Experimental results

MoS2 (hexagonal, P63/mmc, Z = 2, 298 K) | experimental | unit cell volume 105.9 Å³
BaWO4 (I41/a, 24 atoms per cell, powder, diffraction) | experimental | unit cell volume 401.4 Å³
UIn3 (AuCu3 type, Pm-3m, Z = 1, given as U-U distance) | experimental | unit cell volume 97.97 Å³
C9H6F2 (P-1, Z = 2, 183 K, diffraction) | experimental | unit cell volume 353.8 Å³
Nd2O3 (cubic C-type (bixbyite), Ia-3, 80 atoms per cell) | experimental | unit cell volume 1360 Å³
BaNbI5O16 (Cc, Z = 4, 293 K, diffraction) | experimental | unit cell volume 1435 Å³
InN (wurtzite, P63mc, Z = 2) | experimental | unit cell volume 62.06 Å³
Be2B (cubic, Fm-3m, 12 atoms per cell) | experimental | unit cell volume 101.8 Å³
RbTaO3 (Pm-3m, Z = 1, 300 K, synchrotron powder XRD) | experimental | unit cell volume 65.99 Å³
ErTl (Pm-3m, 2 atoms per cell, diffraction) | experimental | unit cell volume 50.82 Å³
SrWO4 (scheelite, I41/a, 24 atoms per cell) | experimental | unit cell volume 350.5 Å³
MgInCu4 (F-43m, Z = 4, diffraction) | experimental | unit cell volume 351.7 Å³
Eu2Si5N8 (Pmn21, 30 atoms per cell, 293 K, diffraction) | experimental | unit cell volume 363.3 Å³
AgAsS2 (trechmannite, R-3, 72 atoms per cell, synthetic, hexagonal axes) | experimental | unit cell volume 1543 Å³
Zr2Ni (CuAl2 type, I4/mcm, Z = 4, X-ray diffraction) | experimental | unit cell volume 219.4 Å³
Ce2O3 (hexagonal, P-3m1, 5 atoms per cell) | experimental | unit cell volume 79.44 Å³
Zn2Mo3O8 (hexagonal, P63mc, Z = 2) | experimental | unit cell volume 286.4 Å³
BaCu2Si2O7 (Pnma, Z = 4, diffraction) | experimental | unit cell volume 620.7 Å³
Be2SiO4 (phenakite, R-3, hexagonal axes, Z = 18) | experimental | unit cell volume 1105 Å³
KLiSO4 (II, P63, Z = 2, 298 K) | experimental | unit cell volume 196 Å³
H10SO8 (P-421c, 38 atoms per cell, diffraction) | experimental | unit cell volume 355.6 Å³
LaRu4B4 (P42/n, 18 atoms per cell, single crystal, single-crystal diffraction) | experimental | unit cell volume 228.1 Å³
C4H4O (P-1, 36 atoms per cell, 100 K, diffraction) | experimental | unit cell volume 338.6 Å³
Rb4Hf3S14 (C2/c, Z = 4, 153 K, diffraction) | experimental | unit cell volume 2193 Å³
CuB2O4 (I-42d, Z = 12, diffraction) | experimental | unit cell volume 741.2 Å³
DyCoSi (Pnma, Z = 4, single crystal, single-crystal X-ray diffraction) | experimental | unit cell volume 202.3 Å³
Ba7Ru4Cl2O15 (R-3m, hexagonal axes, 84 atoms per cell, diffraction) | experimental | unit cell volume 1494 Å³
Co3In2S2 (R-3m, hexagonal axes, 21 atoms per cell, powder XRD) | experimental | unit cell volume 334.4 Å³
Ca3NbGa3Si2O14 (langasite type, P321, 23 atoms per cell, single crystal, colorless crystal, neutron diffraction) | experimental | unit cell volume 282.4 Å³
TmRhSn (P-62m, Z = 3, single crystal, single-crystal X-ray diffraction) | experimental | unit cell volume 181.5 Å³
LuH3 (trigonal, P-3c1, Z = 6, 300 K, powder XRD) | experimental | unit cell volume 212 Å³
Mg2Co12P7 (P-6, Z = 1, diffraction) | experimental | unit cell volume 246.5 Å³